Computed values

DFT-r2SCAN gives ZrTi3Cu2 [P4mm] a permittivity at 633 nm (ε1) of -0.24 and a permittivity at 633 nm (ε2) of 30.
DFT-r2SCAN gives SnPtZr [P6̄2m, #189] (remark: doubtful: the average over energy may be far from the value at the Fermi level itself, and can even change the other way) a density of states within about 0.2 eV of the Fermi level of 0.532 states/eV per atom.
DFT-r2SCAN predicts that Ba2MgZn4Al3 [P-4m2] has a nearest neighbours (Zn–Al) of 2.66 Å, a nearest neighbours (Mg–Zn) of 2.73 Å and a nearest neighbours (Ba–Al) of 3.51 Å.
DFT-r2SCAN predicts that Ga₂Zn₆Y [P4/mmm, #123] has a unscreened plasma energy of free electrons of 5.85 eV, a least unscreened plasma energy over polarisations of 5.79 eV, a lowest plasmon of 13.57 eV, a plasmonic quality −ε1/ε2 at 633 nm of 0.51, a sunlight absorbed by an opaque piece of 32 % and a daylight through a 10 nm film of 18 %.
r2SCAN+rVV10 gives Zn₃Se₂S [Cc, #9] a net magnetic moment of 0.00 μB/atom.
DD-r2SCANH predicts that Oᵢ⁰ in Sn₃GeO₈ [Cm, #8] (36-atom cell) has a computed widest gap near the Fermi level of 5.262 eV and a computed gap between filled and empty levels of 5.262 eV.
r2SCANh predicts that Bi₂TeO₆ [P2₁/c, #14] has a volume of 13.1 Å³/atom.
r2SCANh predicts that CsAuI4O12 [P-1] has a computed least direct gap of 3.26 eV, a computed band gap with spin-orbit coupling of 3.23 eV, a density of 5.52 g/cm³ and an energy above competing phases of -18 meV/atom. When CsAuI4O12 (C2) is measured, the band gap is 2.6 eV.
DFT-HSE06 gives ZnS (zinc monosulfide) [P6₃mc, #186] a computed smallest direct gap of 3.287 eV. As measured, ZnS (sphalerite, F-43m) has a band gap of 3.6 eV (at Γ).
r2SCAN+U gives HfMnSr₂O₆ [C2/m, #12] (at 300 K) a frequency below which heat is carried (50%) of 117 cm-1 and a frequency below which heat is carried (90%) of 375 cm-1.
DFT-r2SCAN gives ScAgS₂ [R3̄m, #166] an energy above hull of 21 meV/atom, a cohesive energy of 4.61 eV/atom and a density of 3.92 g/cm³.
r2SCAN+U shifted to the HSE06 gap gives Fe₁₀O₁₁ [P1̄, #2] a refractive index at 589 nm (at 38° from a) of 2.33, a refractive index at 589 nm (at 43° from c) of 2.83 and a refractive index at 589 nm (at 41° from b) of 3.01.
DFT-r2SCAN gives Ga₃PdY [Pnma, #62] an electrons per atom (filled shells, Y 4d) of 2.1, a band centre from the Fermi level (filled shells, Y 4d) of -2.31 eV, an electrons per atom (filled shells, Pd 4d) of 9.2, a band centre from the Fermi level (filled shells, Pd 4d) of -3.98 eV, an electrons per atom (filled shells, Ga 4s) of 1.1 and a band centre from the Fermi level (filled shells, Ga 4s) of -6.51 eV.
DFT-r2SCAN gives Tc₃Ba₄O₁₀ [I4/mmm, #139] a hole mass (in the ab plane) of 1.5 m_e.
DFT-r2SCAN predicts that Sn₁₃Co₂ [P1̄, #2] has a bulk modulus of 54 GPa.
DFT-r2SCAN gives VCu2Zn3 [P4/mmm] a mean Bader basin volume (V) of 12.3 Å³, a mean Bader basin volume (Cu) of 12.6 Å³ and a mean Bader basin volume (Zn) of 13.3 Å³.
DFT-r2SCAN gives TaB3 [C2/m] a resistivity times mean free path along worst axis of 14.7 ×10⁻¹⁶ Ω m².
HSE06+D3 predicts that Cl (elemental chlorine) [Cmce, #64] (remark: doubtful) has a hole mass (harmonic mean over directions) of 2.466 m_e.
DFT-HSE06 gives IrF₃ (iridium(III) fluoride) [R3̄c, #167] a computed least direct gap of 3.35 eV, a computed band gap with spin-orbit coupling of 3.11 eV and a computed least direct gap with spin-orbit coupling of 3.18 eV.
r2SCAN+rVV10 gives Ba₂NCl [R3̄m, #166] a mean phonon frequency (Ba) of 90 cm-1, a mean phonon frequency (N) of 238 cm-1 and a mean phonon frequency (Cl) of 129 cm-1.
DFT-r2SCAN predicts that B2 RuHf has a mean Bader charge (Hf) of 1.58 e and a mean Bader charge (Ru) of -1.58 e.
r2SCAN+U shifted to the HSE06 gap gives Mn₅Li₄O₁₀ [P1̄, #2] a computed onset above band gap of 0.24 eV, an onset of direct absorption at 10 per μm of 3.45 eV, a direct absorption at 589 nm of 0.00 per μm and an efficiency of an ideal solar cell 0.5 μm thick by direct absorption of 5.6 %.
DFT-r2SCAN predicts that Ni2RuSe4 [P-1] has an absorption of a small sphere in water (400 to 700 nm) of 17 μm²/μm³ and an absorption of a small sphere in water (700 to 1350 nm) of 5.5 μm²/μm³.
DFT-r2SCAN predicts that Ca3GaSn12 [P4/mmm] has a unscreened plasma energy of free electrons of 4.89 eV, a least unscreened plasma energy over polarisations of 4.52 eV, a lowest plasmon of 13.19 eV, a plasmonic quality −ε1/ε2 at 633 nm of 1.6, a sunlight absorbed by an opaque piece of 17 % and a daylight through a 10 nm film of 16 %.